[evGW0@r2SCAN] rhombohedral InGa2BP4 (R3m), -0.5% equibiaxial strain in (0001): theoretical bandgap = 0.99 eV
[DFT (r2SCAN)] orthorhombic YPd3Au2 (Cmmm): Fermi-level DOS including spin-orbit effects = 0.30 per eV per atom
[DFT (r2SCAN)] rhombohedral Cs2Cd(SeO3)2 (R-3m): energy separation between the two highest valence bands = 0.00 eV
[r2SCAN+rVV10 with HSE06 band edges] I4/mmm Ba2HfS4 (001) on a R-3c Al2O3 (01-12) substrate: valence band offset ΔEv (positive if lower in Al2O3) = 2.18 eV, conduction band offset ΔEc (positive if lower in Al2O3) = -4.39 eV
[HSE06+D3(BJ)] monoclinic InSiTe2S (C2), P = 1 GPa: theoretical bandgap = 0.86 eV
[DFT (r2SCAN)] monoclinic Zr2NiGeSi (C2/m): elastic modulus c46 = 5.5 GPa
[DFT (LDA)] hexagonal YScB4 (P6/mmm), neutral C(i), 24-site supercell: DOS within ~0.4 eV of EF = 0.291 states/eV per atom
[r2SCAN+rVV10] melt-quenched amorphous Ge12Sb22Se13S53 (remark: a learned potential made the glass): cv (harmonic, 100 K) = 0.236 J g⁻¹ K⁻¹, cv (harmonic, 150 K) = 0.296 J g⁻¹ K⁻¹, cv (harmonic, 200 K) = 0.330 J g⁻¹ K⁻¹, cv (harmonic, 250 K) = 0.351 J g⁻¹ K⁻¹, cv (harmonic, 300 K) = 0.363 J g⁻¹ K⁻¹, cv (harmonic, 400 K) = 0.377 J g⁻¹ K⁻¹
[r2SCAN with HSE06 band edges] tetragonal AgCd2AlS4 (I-42m), Fe(Al): trap level Et − Ev (0/1-) = 1.97 eV, trap depth Ec − Et (0/1-) = 0.50 eV
[DFT (LDA)] Heusler-type Mn3Si: average volume per atom = 10.4 Å³/atom; vs lab value: volume = 11.71 Å³/atom (diffraction)
[DFT (PBEsol)] triclinic CsSnSe3 (P-1) (remark: doubtful): static dielectric constant = 11.5
[rev-vdW-DF2] CaRuSn, (100) slab, film thickness ~9 Å, plane indexed on the ordered lattice, Cd replacing the outermost Ca atoms (remark: doubtful: a label or description may not fit the structure that was computed): DOS within ~0.2 eV of EF = 0.872 states/eV per atom
[DFT (r2SCAN)] Y2NiIrB2N2 (P-4m2): average volume per atom = 12.0 Å³/atom
[r2SCAN+U+rVV10] triclinic MnC4H4O4·4H2O (P-1): elastic modulus c45 = 13.8 GPa, elastic modulus c46 = -1.2 GPa, elastic modulus c56 = -0.9 GPa
[DFT (r2SCAN)] cubic Mg6Co16Si7 (Fm-3m): total magnetic moment per atom = 0.00 Bohr magnetons per atom
[DFT (r2SCAN)] Ba12Pd6Ag (Im-3): Ba-5d N(EF) per eV per Ba atom = 0.54, Pd-4d N(EF) per eV per Pd atom = 0.069, Ag-4d N(EF) per eV per Ag atom = 0.014
[PBE0] bixbyite In2O3 (Ia-3), Al on In's site next to C on O's site (remark: Al_In–C_O(+6) may not be converged; C_O(+6) may not be converged): binding energy of the complex for Al(In)[0] + C(O)[6+] -> (Al(In)-C(O))[6+] (energy released on pairing) = 1.27 eV
[r2SCAN+rVV10] orthorhombic MgRhBi (Pnma): crystallographic density Dx = 8.95 g/cm^3, decomposition energy (negative if stable) = 133 meV/atom, atomization energy per atom = 3.63 eV/atom, DOS(EF) = 0.52 per eV per atom
[r2SCAN+rVV10] amorphous Sn29Zn29In28Ge14 oxide (remark: a learned potential made the glass): mean Born effective charge of germanium = 3.46 e, mean Born effective charge of indium = 3.28 e, mean Born effective charge of oxygen = -2.03 e, mean Born effective charge of tin = 3.97 e, mean Born effective charge of zinc = 2.19 e
[r2SCAN+U] Cr2VO5 (C2/c): site magnetic moment (max.) = 2.37 Bohr magnetons, μ_0M_s = 0.03 T, E(lowest non-FM order) − E(FM) = -34 meV per magnetic atom
[DFT (r2SCAN)] Pd5PtSn2 (Pbam): ρ × λ (worst axis) = 76.1 ×10⁻¹⁶ Ω m²
[hybrid DFT (HSE06)] Co3PtN (Pm-3m), -2% biaxial strain in the (001) plane: theoretical bandgap = 0.00 eV
[r2SCAN shifted to the HSE06 gap] orthorhombic LaTiSbO6 (Pna2_1): refractive index n (λ → ∞) = 2.08, electronic part of the relative permittivity (εel) = 4.33, refractive index at 589 nm = 2.13, Δn(λ → ∞) = 0.079, birefringence at 589 nm = 0.091, Abbe number Vd = 28
[DFT (r2SCAN)] triclinic K2Y2B2P4O16(OH)2 (P-1): r2SCAN electronic dielectric constant = 2.51
[r2SCAN+rVV10] tetragonal CdAs2 (P4_12_12), 300 K: median free path ℓ of the phonons that carry heat = 180 nm, median heat-carrier speed = 1.9 km s⁻¹, median phonon scattering time for heat-carrying modes = 68 ps
[DFT (r2SCAN)] orthorhombic ordered Hf0.5Zr1.5Co (Fmm2): incompressibility = 114 GPa
[r2SCAN with HSE06 band edges] CaFe2O4-type SrY2O4, N(O), 4c position, (x, y, z) = (0.29, 0.25, 0.82) (remark: further charges may be stable): number of unpaired spins in charge state +3 = 0.00, number of unpaired spins in charge state +2 = 1, number of unpaired spins in charge state 0 = 1, number of unpaired spins in charge state -1 = 0.00
[DFT (r2SCAN)] tetragonal Rh2HfSn (I4/mmm): unscreened intraband plasma energy = 2.90 eV, smallest principal Drude plasma energy ħω_p = 2.04 eV, ħω of the lowest plasmon = 14.20 eV, fraction of incident sunlight absorbed by an opaque specimen = 50 %, visible light transmittance of a 10 nm film = 18 %, hyperbolic window width = 0.00 eV
[r2SCAN+rVV10] monoclinic NbVTe2 (P2/c) (remark: the magnetic order is undecided): site magnetic moment (max.) = 2.48 Bohr magnetons, μ_0M_s = 0.00 T
[DFT (r2SCAN)] orthorhombic Sr2In3 (Fdd2): rigidity modulus = 21.9 GPa, E = 54.3 GPa, ν = 0.24, crystallographic density Dx = 5.39 g/cm^3, bulk modulus = 35.2 GPa, universal elastic anisotropy index = 0.47
[PBEsol+DMFT at 600 K with a fixed double counting] rhombohedral In2Nb3S6 (R32): share of the density of states projected onto magnetic ions at the poorer gap edge in dynamical mean-field theory (0 if there is no gap or a wide band sets it) = 0.00 %
[DFT (r2SCAN)] rhombohedral Co3Ga3Ge (R-3m): density of electronic states at εF = 0.40 per eV per atom